- AlB2-type ZrB<sub>2</sub> [P6/mmm]: DFT-PBEsol isotropically averaged linear thermal expansion coefficient (TEC) at room temperature 4.695 ppm/°C, overall Grueneisen parameter (T = 300 K) 1.340, Cp (300 K) 48.18 J/(mol K), absolute entropy at 298.15 K 35.19 J/(mol K); vs experiment: linear thermal expansion coefficient = 5.9 10⁻⁶/K (300 to 1300 K), heat capacity = 48.24 J/(mol K) (298.15 K, adiabatic calorimetry), standard entropy = 35.9 J/(mol K) (298 K)
- wurtzite ZnS [P6<sub>3</sub>mc]: DFT-PBEsol absolute entropy at 298.15 K 58.96 J/(mol K); vs experiment: ZnS (F-43m): standard entropy = 57.7 J/(mol K) (298 K, more stable of two crystalline forms)
- orthorhombic Li<sub>8</sub>Sb<sub>3</sub> [Immm]: a learned potential, harmonic, on a structure that the potential relaxed and DFT didn't ω<sub>upper</sub>/ω<sub>lower</sub> of the lowest phonon gap (MLIP, 1 if none) 1.31, E<sub>ZP</sub> (ML potential) 42.6 meV atom⁻¹, harmonic lattice entropy at 298 K from ML force field phonons 309 J/(mol K)
- tetragonal LaNiGe<sub>3</sub> [I4mm]: r2SCAN, harmonic ratio of the frequencies just above and just below the lowest phonon gap in r2SCAN (1 for a gapless spectrum) 1, r2SCAN-calculated energy of zero-point motion 27.9 meV atom⁻¹, S<sub>vib</sub>(298 K, r2SCAN) 178.5 J/(mol K)
- orthorhombic Ba<sub>4</sub>MnO<sub>5</sub> [Pmmn]: a learned potential, harmonic, at constant volume, on a structure that the potential relaxed and DFT didn't lattice specific heat C<sub>v</sub> at 298 K (harmonic phonons, ML potential) 227 J/(mol K)
- cubic PtSe<sub>2</sub> [Fd-3m]: PBEsol, harmonic, at constant volume vibrational heat capacity at 298 K from PBEsol harmonic phonon calculations 70.5 J/(mol K)
- Nd3Cu4Sn4 [Immm]: r2SCAN, harmonic, at constant volume constant-volume heat capacity at 298 K (r2SCAN, harmonic approximation) 266 J/(mol K)
- rocksalt BaSe [Fm-3m]: DFT (LDA) isotropically averaged linear thermal expansion coefficient (TEC) at room temperature 12.68 ppm/°C, overall Grueneisen parameter (T = 300 K) 1.424, Cp (300 K) 49.66 J/(mol K), absolute entropy at 298.15 K 89.60 J/(mol K); vs experiment: standard entropy = 91 J/(mol K) (cubic)
- WSi3C4 [P3m1]: PET-OMAD-S (machine-learned potential) minimum optical phonon frequency ω<sub>min</sub> at the Γ point (imaginary modes negative) 84.47 cm-1, isotropically averaged linear thermal expansion coefficient (TEC) at room temperature 2.693 ppm/°C, overall Grueneisen parameter (T = 300 K) 0.761, Cp (300 K) 123.44 J/(mol K), absolute entropy at 298.15 K 113.04 J/(mol K)
- zincblende CdS: DFT-PBEsol isotropically averaged linear thermal expansion coefficient (TEC) at room temperature 3.745 ppm/°C, overall Grueneisen parameter (T = 300 K) 0.449, Cp (300 K) 46.32 J/(mol K), absolute entropy at 298.15 K 72.48 J/(mol K); vs experiment: CdS (P63mc): linear thermal expansion coefficient = 4.2 10⁻⁶/K (300 to 343 K); CdS (wurtzite, P63mc): Grüneisen parameter = -0.8 (low-temperature limit, from thermal expansion), heat capacity = 48.6 J/(mol K) (single crystal, 298 K), standard entropy = 71 J/(mol K) (298 K)
- Cs3ScGe3Cl12 [R3m]: a learned potential, harmonic, at constant volume, on a structure that the potential relaxed and DFT didn't lattice specific heat C<sub>v</sub> at 298 K (harmonic phonons, ML potential) 454 J/(mol K)
- B2 RuSi: DFT-PBEsol isotropically averaged linear thermal expansion coefficient (TEC) at room temperature 7.995 ppm/°C, overall Grueneisen parameter (T = 300 K) 2.254, Cp (300 K) 44.78 J/(mol K), absolute entropy at 298.15 K 47.00 J/(mol K)
- tetragonal CuBO<sub>2</sub> [I-42d]: r2SCAN, harmonic, at constant volume constant-volume heat capacity at 298 K (r2SCAN, harmonic approximation) 62.8 J/(mol K)
- rhombohedral Mg<sub>2</sub>Pd<sub>5</sub>CdPb<sub>2</sub> [R3m]: r2SCAN, quasi-harmonic to first order, at constant pressure, with the electrons' part, if any C<sub>p</sub>(300 K) from r2SCAN 257 J/(mol K)
- LaTiSbO6 [P312]: PBEsol, quasi-harmonic to first order, at constant pressure C<sub>p</sub> at room temperature (PBEsol) 174.6 J/(mol K)
- PbCl2 [Fm-3m]: r2SCAN, harmonic, at constant volume constant-volume heat capacity at 298 K (r2SCAN, harmonic approximation) 72.9 J/(mol K); vs experiment: PbCl2 (C23, Pnma): heat capacity = 77.1 J/(mol K) (298.15 K)
- orthorhombic Sc<sub>2</sub>SnSe<sub>4</sub> [Pnma]: a learned potential, harmonic, at constant volume, on a structure that the potential relaxed and DFT didn't lattice specific heat C<sub>v</sub> at 298 K (harmonic phonons, ML potential) 165.9 J/(mol K)
- orthorhombic KSiB<sub>5</sub> [Pnma]: a learned potential, harmonic, at constant volume, on a structure that the potential relaxed and DFT didn't lattice specific heat C<sub>v</sub> at 298 K (harmonic phonons, ML potential) 105.0 J/(mol K)
- Li2CuGe [F-43m]: DFT-PBEsol minimum optical phonon frequency ω<sub>min</sub> at the Γ point (imaginary modes negative) 162.1 cm-1, isotropically averaged linear thermal expansion coefficient (TEC) at room temperature 22.01 ppm/°C, overall Grueneisen parameter (T = 300 K) 1.575, Cp (300 K) 89.88 J/(mol K), absolute entropy at 298.15 K 104.24 J/(mol K)
- rock-salt CsCl [Fm-3m]: DFT-PBE isotropically averaged linear thermal expansion coefficient (TEC) at room temperature 42.40 ppm/°C, overall Grueneisen parameter (T = 300 K) 1.688, Cp (300 K) 52.48 J/(mol K), absolute entropy at 298.15 K 108.28 J/(mol K); vs experiment: CsCl (CsCl type, Pm-3m): Grüneisen parameter = 2.043 (286 K), heat capacity = 52.5 J/(mol K) (293 K); CsCl (Pm-3m): linear thermal expansion coefficient = 50 10⁻⁶/K (298 K); CsCl (cubic, Pm-3m): standard entropy = 101.2 J/(mol K) (298 K)
- orthorhombic MoP<sub>2</sub> [Cmc2<sub>1</sub>]: PBEsol, quasi-harmonic to first order, at constant pressure, with the electrons' part, if any C<sub>p</sub> at room temperature (PBEsol) 63.0 J/(mol K)
- tetragonal LiBeAs [P4/nmm], temperature: 300: PET-OMAD, anharmonic (SCPH), at 300 K, on a structure that the potential relaxed and DFT didn't MLIP-based SCPH volume V at room temperature 14.45 Å³/atom, S<sub>vib</sub> (300 K, SCPH, MLIP) 67.8 J/(mol K); vs experiment: volume = 14.57 Å³/atom (diffraction)
- tetragonal NaTl<sub>3</sub>Se<sub>4</sub> [I422], element: Na: PBEsol, harmonic upper bound over lower bound of the lowest phononic bandgap from DFT-PBEsol (taken as 1 without a gap) 1.13, E<sub>ZPE</sub> from PBEsol phonons 17.0 meV atom⁻¹, vibrational entropy at 298 K (PBEsol) 403.2 J/(mol K), PBEsol sodium phonon band center 85 cm-1, Na-sublattice mean force constant with the PBEsol functional 10 N/m
- tetragonal Sm<sub>2</sub>O<sub>2</sub>Te [I4/mmm]: self-consistent phonons (a learned potential corrected by PBEsol, on DFT's structure as the potential relaxed it when warm) temperature from which it is stable by SCPH as relaxed by a learned potential corrected to PBEsol 0.0 K, static ω<sub>min</sub> of the cell-doubling modes (SCPH, 1200 K, PBEsol-corrected potential) 30 cm-1, static frequency of the lowest zone-center optical phonon at 1200 K (SCPH, PBEsol-corrected potential) 67 cm-1, static-limit frequency of the lowest optical phonon at Γ, if it is IR-active, at 1200 K from SCPH with a PBEsol-corrected interatomic potential 67 cm-1, static ω<sub>min</sub> in the superlattice (1200 K, SCPH, PBEsol-corrected MLIP) 19 cm-1, vibrational entropy at 1200 K (SCPH, PBEsol-corrected ML potential) 316.0 J/(mol K)
- tetragonal KNaTe [P4/nmm]: PET-OMAD-S (machine-learned potential) absolute entropy at 298.15 K 136.17 J/(mol K)
- tetragonal RbZr<sub>2</sub>N<sub>3</sub> [I4/mmm]: PBEsol, harmonic upper bound over lower bound of the lowest phononic bandgap from DFT-PBEsol (taken as 1 without a gap) 1.08, E<sub>ZPE</sub> from PBEsol phonons 60.1 meV atom⁻¹, vibrational entropy at 298 K (PBEsol) 131.4 J/(mol K), vibrational heat capacity at 298 K from PBEsol harmonic phonon calculations 119.4 J/(mol K)
- NaSiBO4 [Pca21]: a learned potential, harmonic, on a structure that the potential relaxed and DFT didn't ω<sub>upper</sub>/ω<sub>lower</sub> of the lowest phonon gap (MLIP, 1 if none) 1.22, E<sub>ZP</sub> (ML potential) 104.0 meV atom⁻¹, harmonic lattice entropy at 298 K from ML force field phonons 93.1 J/(mol K)
- rocksalt ScS: DFT (LDA) isotropically averaged linear thermal expansion coefficient (TEC) at room temperature 11.20 ppm/°C, overall Grueneisen parameter (T = 300 K) 1.780, Cp (300 K) 45.86 J/(mol K), absolute entropy at 298.15 K 51.30 J/(mol K)
- tetragonal ordered Mg<sub>2</sub>Sn<sub>0.5</sub>Si<sub>0.5</sub> [P4/mmm]: PET-OMAD-S (machine-learned potential) isotropically averaged linear thermal expansion coefficient (TEC) at room temperature 17.65 ppm/°C, overall Grueneisen parameter (T = 300 K) 1.494, Cp (300 K) 71.13 J/(mol K), absolute entropy at 298.15 K 92.43 J/(mol K)
- alpha-GeTe, pressure: 1.5 GPa: PET-OMAD-S (machine-learned potential) absolute entropy at 298.15 K 86.72 J/(mol K); vs experiment: GeTe (trigonal, R3m) at ambient pressure: standard entropy = 91 J/(mol K)
- NaCl-type CaSe, pressure: 1 GPa: PET-OMAD-S (machine-learned potential) isotropically averaged linear thermal expansion coefficient (TEC) at room temperature 15.85 ppm/°C, overall Grueneisen parameter (T = 300 K) 1.573, Cp (300 K) 48.56 J/(mol K), absolute entropy at 298.15 K 69.34 J/(mol K); vs experiment: CaSe (Fm-3m) at ambient pressure: heat capacity = 11.5 cal/(mol K) (298.15 K), standard entropy = 67 J/(mol K) (single crystal, 298 K)
- LuTi3N4 [Pm-3m]: DFT-PBEsol isotropically averaged linear thermal expansion coefficient (TEC) at room temperature 8.197 ppm/°C, overall Grueneisen parameter (T = 300 K) 2.025, Cp (300 K) 158.00 J/(mol K), absolute entropy at 298.15 K 141.04 J/(mol K)